First-principles data

r2SCAN+U run on orthorhombic CrO3 (chromium(VI) oxide) in #40 finished: net magnetization = 0.00 Bohr magnetons per atom
r2SCAN+rVV10 run on LiNbWO6 in R3 finished: heat of formation = -2.61 eV atom⁻¹
HSE run on tetragonal RbTaO3 (rubidium tantalate) in #99 finished: calculated Eg^dir = 4.87 eV
r²SCAN run on orthorhombic Sc2B2O5F2 in #65 finished: D_calc = 2.86 g/cm3, crystal binding energy relative to isolated atoms = 6.64 eV atom⁻¹
PBEsol+DMFT at 600 K, paramagnetic run on orthorhombic PbRuO3 in #74, double counting: following, kelvin: 600 finished: Eg (DMFT, paramagnetic) = 0.0 eV, DFT+DMFT mass enhancement factor = 2.1, DMFT Sommerfeld coefficient per mole of formula units = 27.1 mJ/(mol K²), largest long-lived local moment along one axis in paramagnetic DMFT = 1.0 Bohr magnetons, largest instantaneous local magnetic moment along one axis from DMFT = 1.75 Bohr magnetons
LDA run on AlB2N3 in I-4m2, -1% biaxial strain in the (100) plane (remark: doubtful) finished: hole effective mass mh* harmonically averaged over directions = 0.830 mₑ
r2SCAN with independent particles and LDA's gap, at 589 nm run on Ba2CdH6 in Fm-3m, gap: own, wavelength: 589, thickness: 500 finished: refractive index at a wavelength of 589 nm = 2.75, optical birefringence at 589 nm = 0.000
r2SCAN, for the best-conducting or the mean polarisation run on tetragonal Mo3Si2 in #127 (remark: above a zero of ε1 at 0.91 eV that is too damped to count) finished: lowest plasmon energy (best-conducting or mean polarization) = 22.71 eV
a learned potential, quasi-harmonic to first order, on a structure that the potential relaxed and DFT didn't run on cubic BaPt4Sb12 in #204 finished: axial thermal expansivity (1/c)(dc/dT) at 300 K from an ML potential = 7.4 ×10⁻⁶ K⁻¹
r²SCAN run on monoclinic LiAlS2 (lithium aluminum disulfide) in #10 finished: V/N = 19.0 A^3/atom
r²SCAN run on triclinic K4PbO4 in #2 finished: D_calc = 3.79 g/cm3, energy above the convex hull of competing phases = -62 meV atom⁻¹, crystal binding energy relative to isolated atoms = 3.36 eV atom⁻¹
r2SCAN+rVV10 run on orthorhombic Cs2Pd3Se4 in #69 finished: −ΔE_rxn for O2 uptake = 2.95 eV per molecule, relative mass taken up as O2 in the first step = 7.1 %
HSE run on tetragonal CsLiMn2Sb2 in #107 finished: heat of formation = -0.52 eV atom⁻¹
r²SCAN run on Li3Ir3In2 in Pn-3m, no spin finished: D_calc = 11.51 g/cm3, crystal binding energy relative to isolated atoms = 4.09 eV atom⁻¹, density of states at the Fermi level = 0.29 per eV per atom
r2SCAN+rVV10 run on orthorhombic NbPS in #71 finished: solar absorptance αs (flat surface) = 55 %, Q_LSP (−ε′/ε″) at 633 nm = 0.00, spectral reflectance at 633 nm = 42 %
r²SCAN run on cubic Fe7As in #229 finished: D_calc = 7.99 g/cm3, crystal binding energy relative to isolated atoms = 4.47 eV atom⁻¹, density of states at the Fermi level = 0.418 per eV per atom
GGA-PBE run on corundum-type vanadium trioxide finished: lattice constant a = 4.909 Å, lattice parameter c = 14.16 Å; vs experiment: a = 4.952, c = 14.003 Å (corundum, single crystal, metallic phase)
r²SCAN run on Tb2S3 in R-3c finished: D_calc = 5.37 g/cm3, energy above the convex hull of competing phases = 24 meV atom⁻¹; vs experiment: Tb2S3 (orthorhombic, Pnma): density = 6.35 g/cm³
GGA-PBE run on orthorhombic BaSnO3 (barium tin oxide) in #65, point defect V(O)^{0} (site 1 of 2), (110)-oriented, in-plane biaxial strain of -1.2%, supercell size 30 atoms finished: mean outward displacement of first-shell atoms from the defect site = -0.098 Å, maximum host-atom displacement Δr_max = 0.149 Å
r²SCAN run on CuAu-ordered copper indium sulfide in #115 finished: heat of formation = -0.64 eV atom⁻¹; vs experiment: CuInS2 (I-42d): formation enthalpy = -221.7 kJ/mol
HSE run on tetragonal RaZn2As2 in #139 finished: calculated VBM–CBM gap = 0.43 eV
GGA-PBE run on cubic TiN (titanium mononitride) in #225, in the unit cell of TiC finished: DOS near EF (about ±0.2 eV) = 0.468 states/eV per atom, Fermi-surface average of vF = 6.498 10⁵ m/s, isotropically averaged Drude plasma energy = 7.259 eV, orientationally averaged ρλ figure of merit = 6.297 10⁻¹⁶ Ω m²; vs experiment: unstrained TiN (Fm-3m): plasma energy = 7 eV
r²SCAN run on tetragonal ThFe2C2 in #139 finished: V/N = 11.9 A^3/atom
r²SCAN run on antiperovskite Co3AlC finished: D_calc = 6.97 g/cm3, energy above the convex hull of competing phases = 112 meV atom⁻¹, crystal binding energy relative to isolated atoms = 5.18 eV atom⁻¹, density of states at the Fermi level = 0.35 per eV per atom